[optB88-vdW] Tl2SnS3 in C2/m: volume per atom = 28.0 Å³/atom; vs lab value: volume = 27.15 Å³/atom (diffraction)
[BEEF-vdW] alpha-quartz GeO2: volume per atom = 14.5 Å³/atom; vs lab value: volume = 13.54 Å³/atom (298 K, diffraction)
[r²SCAN+rVV10] Fr2CuTaS4 in Fddd: volume per atom = 31.0 Å³/atom
[r²SCAN] CuGa2Si2N5 in Pbcn: volume per atom = 10.9 Å³/atom
[r²SCAN] intermetallic HfCo8Zn3 in P3m1, trigonal: volume per atom = 12.5 Å³/atom
[r²SCAN] NaEuCr2O8 in I-4m2: volume per atom = 13.6 Å³/atom
[AM05] scandium aluminum germanide Sc3Al4Ge2 in P-62m, hexagonal: volume per atom = 17.7 Å³/atom
[r²SCAN] Si7C in Pmm2, orthorhombic, +1.2% [010] uniaxial strain: volume per atom = 17.4 Å³/atom